{"compound": "SrGaGe", "space_group": "Imm2", "method": "DFT (r2SCAN)", "DOS at E_F [per eV per atom]": 0.37}
{"compound": "fluorite-type LuH2", "method": "HISS", "atomic volume [Å3/atom]": 10.5, "observed": "volume = 10.62 Å³/atom (diffraction)"}
{"compound": "PtAg4Zn5", "space_group": "P4/mmm", "method": "DFT (r2SCAN)", "absorption cross section per unit volume of a small sphere in water from 400 to 700 nm [μm²/μm³]": 22, "absorption cross section per unit volume of a small sphere in water from 700 to 1350 nm [μm²/μm³]": 1.8}
{"compound": "Mg3ZnBi", "space_group": "P21/m", "method": "DFT (r2SCAN)", "real part of the dielectric function at 633 nm": -2.7, "imaginary part of the dielectric constant at a wavelength of 633 nm": 30}
{"compound": "ScPd3Sn", "space_group": "Cmcm", "method": "DFT (r2SCAN)", "calculated fundamental gap including spin–orbit effects [eV]": 0.00}
{"compound": "ordered Hg0.5Cd0.5Ge0.5Si0.5P2", "space_group": "I-4", "method": "r2SCAN+rVV10", "E_f [eV per atom]": -0.14}
{"compound": "VMo2C2", "space_group": "R-3m", "method": "RPA@PBEsol", "remark": "doubtful: it includes the strain energy of another functional's geometry", "E_f [eV per atom]": -0.25}
{"compound": "ScCoIn2", "space_group": "Fm-3m", "system": "double counting: fixed, bands: pbesol, kelvin: 600", "method": "PBEsol+DMFT at 600 K with a fixed double counting", "magnetic-ion contribution to the states at the poorer edge of the DMFT gap (0 if there is no gap or a wide band sets it) [%]": 0.00}
{"compound": "RbPtGe2", "space_group": "Cmcm", "method": "DFT (r2SCAN)", "mean atoms-in-molecules (AIM) basin volume for Rb [Å³]": 27.2, "mean atoms-in-molecules (AIM) basin volume for Pt [Å³]": 25.2, "mean atoms-in-molecules (AIM) basin volume for Ge [Å³]": 23.6}
{"compound": "AuAg2Sn3", "space_group": "P63/mmc", "system": "cell parameters taken from AuCu2Sn3", "method": "DFT (LDA)", "electronic density of states near the Fermi level (within about 0.4 eV) [states/eV per atom]": 0.307}
{"compound": "Zr2NiAu3Al2", "space_group": "P3m1", "system": "Zr-site Ti (TiZr) (next to 6 Al, 7 Au and 1 Ni), 12.5% Ti doping", "method": "DFT (r2SCAN)", "a-axis lattice constant [Å]": 4.341, "unit-cell edge length c [Å]": 8.489, "doped-site bond distance d_avg, averaged over the 14 nearest neighbours [Å]": 3.068, "volume change per atom [%]": -0.880}
{"compound": "Sr2YRh4Sn3", "space_group": "P-4m2", "method": "DFT (r2SCAN)", "resistivity × MFP, worst axis [×10⁻¹⁶ Ω m²]": 44.4}
{"compound": "α-PbO2", "space_group": "Pbcn", "system": "uniaxial strain ∥ [001]: +1.6%", "method": "optPBE-vdW", "atomic volume [Å3/atom]": 14.6, "observed": "unstrained PbO2 (Pbcn): volume = 13.49 Å³/atom (diffraction)"}
{"compound": "Na3AlS3", "space_group": "P21/c", "method": "DFT (r2SCAN)", "effective mass of holes at an angle of 17° to [10−1] [m_e]": 2.3, "effective mass of holes at an angle of 24° to [101] [m_e]": 4.0, "m_h* along b [m_e]": 6.0}
{"compound": "BaGeO3", "space_group": "P212121", "system": "Ge interstitial (Ge(i))", "method": "r2SCAN with HSE06 band edges", "ε(4+/2+) − E_v [eV]": 1.84, "E_c − ε(4+/2+) [eV]": 3.65, "ε(2+/2-) − E_v [eV]": 4.10, "E_c − ε(2+/2-) [eV]": 1.39}
{"compound": "LaAuIn", "space_group": "P-62m", "system": "(11-21) surface, ending in half a plane of AuIn over La and, on the other side, ending in half a plane of AuIn over 2 Au", "method": "DFT (r2SCAN)", "mean specific surface energy [J m⁻²]": 1.00, "azimuthally averaged mean surface stress (tensile > 0) [N/m]": 0.9}
{"compound": "Ba3Pd2Ge4", "space_group": "C2/m", "method": "DFT (r2SCAN)", "C46 [GPa]": 0.3}
{"compound": "Li3TaS3Te", "space_group": "R3m", "method": "DFT (r2SCAN)", "lowest zone-centre optic mode frequency (negative when imaginary) [1/cm]": 59.42, "one-third of the trace of the high-frequency dielectric tensor": 3.250, "static refractive index n(0) averaged over directions": 1.803, "n_e − n_o": 0.085}
{"compound": "Ba2Cu2ZrSe5", "space_group": "C2/m", "system": "at 300 K", "method": "r2SCAN+rVV10", "phonon frequency at which cumulative κ_lat reaches 50% of the total [1/cm]": 38, "phonon frequency at which cumulative κ_lat reaches 90% of the total [1/cm]": 89}
{"compound": "LiBa4CuO4(CO3)2", "space_group": "I-42m", "method": "DFT (r2SCAN)", "elastic shear modulus [GPa]": 37.0, "Young's modulus (Y) [GPa]": 95.7, "Poisson coefficient": 0.29, "mass density [g/cm^3]": 5.27, "bulk modulus (K) [GPa]": 76.7, "universal elastic anisotropy (A_U)": 0.28}
{"compound": "ZnGa2S2TeSe", "space_group": "P1", "method": "HSE06+BSE", "optical transition energy (median) [eV]": 5.131}
{"compound": "Ag2F5", "space_group": "P-1", "method": "DFT (r2SCAN)", "E_f [eV per atom]": -1.25}
{"compound": "AlTaO4", "space_group": "Pnc2", "system": "mobile holes (h⁺)", "method": "HSE06 + spin-orbit coupling", "thermoelectric power at 900 K and a carrier density of 1e+18 cm⁻³ [μV K⁻¹]": 771, "thermoelectric power at 900 K and a carrier density of 1e+19 cm⁻³ [μV K⁻¹]": 572, "thermoelectric power at 900 K and a carrier density of 1e+20 cm⁻³ [μV K⁻¹]": 375, "thermoelectric power at 900 K and a carrier density of 1e+21 cm⁻³ [μV K⁻¹]": 187}
{"compound": "Pd5Cu2Au5", "space_group": "C2/m", "method": "DFT (r2SCAN)", "CIELAB lightness": 81, "CIELAB a*": 1, "CIELAB b*": 6, "CIELAB chroma C*": 6}
{"compound": "Ir2CuZn", "space_group": "P4mm", "method": "DFT-PBEsol", "electronic density of states near the Fermi level (within about 0.2 eV) [states/eV per atom]": 0.711, "mean Fermi speed [10⁵ m/s]": 3.627, "G_Hill [GPa]": 100.7, "aggregate Young's modulus Y (VRH) [GPa]": 262.0, "elastic stiffness c11 [GPa]": 426.2, "elastic stiffness c12 [GPa]": 127.8}
{"compound": "GeIrTe", "space_group": "P21/c", "system": "at 300 K", "method": "DFT (r2SCAN)", "frequency at 50% cumulative lattice thermal conductivity for 100 nm grains [1/cm]": 83, "frequency at 90% cumulative lattice thermal conductivity for 100 nm grains [1/cm]": 144}
{"compound": "MnCoPt6Ni", "space_group": "Fmm2", "method": "DFT-PBEsol", "E_f [eV per atom]": -0.15}
{"compound": "GaTaO4", "space_group": "Pnc2", "method": "DFT (r2SCAN)", "remark": "signs depend on the cell's orientation", "lattice-mediated part of the Pockels coefficient r33 [pm/V]": 4.73, "lattice-mediated part of the Pockels coefficient r51 [pm/V]": 2.00, "lattice-mediated part of the Pockels coefficient r42 [pm/V]": 1.88, "lattice-mediated part of the Pockels coefficient r13 [pm/V]": 1.83, "lattice-mediated part of the Pockels coefficient r23 [pm/V]": 1.11}
{"compound": "TaRu2Be", "space_group": "Fm-3m", "method": "DFT (r2SCAN)", "reflectance at 450 nm [%]": 47, "reflectance at 550 nm [%]": 50, "reflectance at 633 nm [%]": 48, "reflectance at 650 nm [%]": 47}
{"compound": "RhIrPd2", "space_group": "R3m", "method": "DFT (r2SCAN)", "interband imaginary permittivity ε″ at 3 eV": 18, "interband imaginary permittivity ε″ at 5 eV": 4.6}
{"compound": "Rh2CoIn(110) slab", "space_group": "Fm-3m", "method": "DFT (r2SCAN)", "surface energy γ [J m⁻²]": 1.57}
{"compound": "TaNbGe", "space_group": "Fmmm", "system": "uniaxial strain ∥ [001]: +2%", "method": "SevenNet-0 (machine-learned potential)", "atomic volume [Å3/atom]": 17.3}